{"compound": "beta-SeO₂", "method": "diffusion Monte Carlo on cohesion (with LDA's fixed nodes)", "cohesive energy by diffusion Monte Carlo [eV per atom]": 3.26}
{"compound": "KZnBe3F9", "space_group": "P-6c2", "method": "DFT (r2SCAN)", "largest longitudinal e [C/m²]": 0.06, "largest longitudinal d [pC/N]": 1.2, "largest shear d [pC/N]": 2.5, "size of hydrostatic d [pC/N]": 0.0, "largest longitudinal g [mV m/N]": 32.1, "largest thickness coupling k2 [%]": 0.1}
{"compound": "Y₄Ni₃In₁₆", "space_group": "No. 123", "method": "DFT (r2SCAN)", "electrons per atom (filled shells, Y 4d)": 2.3, "band centre from the Fermi level (filled shells, Y 4d) [eV]": -2.48, "electrons per atom (filled shells, Ni 3d)": 8.9, "band centre from the Fermi level (filled shells, Ni 3d) [eV]": -2.12, "electrons per atom (filled shells, In 5s)": 1.1, "band centre from the Fermi level (filled shells, In 5s) [eV]": -6.03}
{"compound": "VGa", "space_group": "P4/mmm", "method": "DFT (r2SCAN)", "nearest neighbours (Ga–Ga) [Å]": 2.73, "nearest neighbours (V–V) [Å]": 2.73}
{"compound": "Pd₂Si", "space_group": "No. 194", "method": "TPSS", "calculated band gap [eV]": 0.00, "observed": "Pd2Si (P-62m): band gap 0 eV (a metal, no gap)"}
{"compound": "beta-Li₂SO₄", "system": "valence-band holes", "method": "r2SCAN+SOC", "remark": "The holes are so heavy that they may hop rather than move in bands, which the calculation assumes", "highest power factor over relaxation time (300 K) [×10¹⁰ W/(m K² s)]": 7.8, "highest power factor over relaxation time (600 K) [×10¹⁰ W/(m K² s)]": 8.3, "highest power factor over relaxation time (900 K) [×10¹⁰ W/(m K² s)]": 7.7}
{"compound": "ZrTiSb2", "space_group": "P21", "method": "DFT (r2SCAN)", "elastic constant (C44) [GPa]": 48.7, "elastic constant (C55) [GPa]": 48.4, "elastic constant (C66) [GPa]": 48.6, "elastic constant (C15) [GPa]": -4.4, "elastic constant (C25) [GPa]": 1.2, "elastic constant (C35) [GPa]": -3.8}
{"compound": "Nb₂Co₅Ir", "space_group": "No. 38", "method": "DFT (r2SCAN)", "net magnetic moment [μB per atom]": 0.00}
{"compound": "CuNiFe₄O₈", "space_group": "No. 12", "method": "r2SCAN+U", "mean on site force constant (Cu) [N/m]": 209, "mean on site force constant (Ni) [N/m]": 210, "mean on site force constant (Fe) [N/m]": 266, "mean on site force constant (O) [N/m]": 200}
{"compound": "KPbAsCl₆", "space_group": "No. 149", "method": "r2SCAN+rVV10", "electron mass (in the ab plane) [m_e]": 0.79, "electron mass (along c) [m_e]": 1.3}
{"compound": "KZnInF₆", "space_group": "No. 163", "method": "DFT (r2SCAN)", "quadrupole coupling size (Zn) [MHz]": 2.67, "highest NQR line (Zn) [MHz]": 0.800, "field gradient Vzz (In) [×10²¹ V/m²]": 4.06, "field gradient's asymmetry (In)": 0.00, "quadrupole coupling size (In) [MHz]": 75.8, "highest NQR line (In) [MHz]": 12.6}
{"compound": "Ca₇RuN₆", "space_group": "No. 60", "method": "DFT (r2SCAN)", "mean electron effective mass [electron masses]": 3.20}
{"compound": "ordered Ge₀.₂₅Si₀.₇₅", "space_group": "No. 10", "system": "-1% biaxial strain in the (010) plane", "method": "PET-OMat-S (machine-learned potential)", "lowest optical phonon at the zone centre (negative if imaginary) [cm⁻¹]": 75.32}
{"compound": "Sn2(PO4)Cl", "space_group": "Ama2", "method": "DFT (r2SCAN)", "remark": "signs depend on the cell's orientation", "electrons' part of the Pockels coefficient (r23) [pm/V]": 0.11, "electrons' part of the Pockels coefficient (r13) [pm/V]": 0.27, "electrons' part of the Pockels coefficient (r51) [pm/V]": 0.27, "electrons' part of the Pockels coefficient (r33) [pm/V]": 0.37, "electrons' part of the Pockels coefficient (r42) [pm/V]": 0.12}
{"compound": "Ti₃Sn₂S₅Se₅", "space_group": "No. 156", "system": "at 8 GPa", "method": "r2SCAN+D3(BJ)", "density of states within about 0.4 eV of the Fermi level [states/eV per atom]": 0.225}
{"compound": "Y2BiO5", "space_group": "P21/c", "method": "DFT (r2SCAN)", "formation energy [eV per atom]": -2.77}
{"compound": "Tl9SmTe6", "space_group": "I4/m", "system": "Sm and Tl on each other's sites, charge: 0", "method": "r2SCAN+rVV10", "energy to exchange two nearby atoms [eV]": 0.52}
{"compound": "La3Al2Ge4", "space_group": "C2/m", "method": "DFT (r2SCAN)", "field gradient Vzz (Al) [×10²¹ V/m²]": 1.30, "field gradient's asymmetry (Al)": 0.95, "quadrupole coupling size (Al) [MHz]": 4.61, "highest NQR line (Al) [MHz]": 1.23}
{"compound": "Sr2RhPt3Sb4", "space_group": "P-4m2", "method": "DFT (r2SCAN)", "field gradient Vzz (Sr) [×10²¹ V/m²]": 0.73, "field gradient's asymmetry (Sr)": 0.03, "quadrupole coupling size (Sr) [MHz]": 5.40, "highest NQR line (Sr) [MHz]": 0.900, "field gradient's asymmetry (Rh)": 0.00}
{"compound": "AgCu2TaSe4", "space_group": "P-42m", "system": "at 600 K", "method": "r2SCAN+rVV10", "lattice thermal conductivity (a) [W/(m K)]": 2.0, "lattice thermal conductivity (b) [W/(m K)]": 2.0, "lattice thermal conductivity (c) [W/(m K)]": 1.3}
{"compound": "LuVN₂", "space_group": "No. 194", "method": "PET-OMAD-S (machine-learned potential)", "volume [Å³ per atom]": 10.2}
{"compound": "fibrous red phosphorus (P)", "method": "r2SCAN+rVV10", "elastic constant (C11) [GPa]": 29.8, "elastic constant (C12) [GPa]": 27.7, "elastic constant (C13) [GPa]": 5.8, "elastic constant (C22) [GPa]": 118, "elastic constant (C23) [GPa]": 6.9, "elastic constant (C33) [GPa]": 28.8}
{"compound": "Ta₂WAl", "space_group": "No. 225", "method": "DFT (PBEsol)", "resistivity times mean free path, ρλ (mean over directions) [10⁻¹⁶ Ω m²]": 8.173}
{"compound": "2H-SnS2", "space_group": "P-3m1", "system": "at 1.5 GPa", "method": "rev-vdW-DF2", "lowest optical phonon at the zone centre (negative if imaginary) [cm⁻¹]": 198.9, "mean lattice thermal conductivity at 300 K [W/(m K)]": 9.924, "lattice thermal conductivity across the c axis at 300 K [W/(m K)]": 13.33, "mean lattice thermal conductivity at 300 K with a single isotope of each element [W/(m K)]": 10.17, "observed": "SnS2 (P-3m1): thermal conductivity 3.45 W/(m K) (nanostructure, 16 nm, in the basal plane, 295 K, microfabricated thermoelectric measurement platform)"}
{"compound": "AgMg₅S₆", "space_group": "No. 12", "method": "DFT (r2SCAN)", "states at the Fermi level per eV per atom of its element (Ag 4d)": 0.85, "states at the Fermi level per eV per atom of its element (S 3p)": 0.54}
{"compound": "K₂CaTe₂", "space_group": "No. 72", "method": "CAM-B3LYP", "calculated band gap [eV]": 5.51}
{"compound": "CrTa₂F₁₂", "space_group": "No. 2", "method": "r2SCAN+U+rVV10", "vibrational free energy (50 K) [meV/atom]": 54, "vibrational free energy (100 K) [meV/atom]": 51, "vibrational free energy (200 K) [meV/atom]": 36, "vibrational free energy (298 K) [meV/atom]": 13, "vibrational free energy (600 K) [meV/atom]": -97, "vibrational free energy (1000 K) [meV/atom]": -298}
{"compound": "Cu₂InBSe₄", "space_group": "No. 82", "system": "V_Cu, site 2c at 0 0.5 0.25", "method": "hybrid DFT (HSE06)", "transition level above valence band (0/-1) [eV]": 0.09, "transition level below conduction band (0/-1) [eV]": 1.63}
{"compound": "ZnIn₃", "space_group": "No. 123", "method": "DFT (r2SCAN)", "volume [Å³ per atom]": 23.3}
{"compound": "Pd₂RhTe₆", "space_group": "No. 162", "method": "r2SCAN+rVV10", "calculated band gap with spin-orbit coupling [eV]": 0.00}
{"compound": "CaMg₂AgAu₄", "space_group": "No. 166", "method": "DFT (r2SCAN)", "bulk modulus [GPa]": 56}
{"compound": "HfZrTi", "space_group": "P63/mmc", "method": "DFT (r2SCAN)", "mean Bader basin volume (Hf) [Å³]": 21.2, "mean Bader basin volume (Zr) [Å³]": 22.8, "mean Bader basin volume (Ti) [Å³]": 18.5}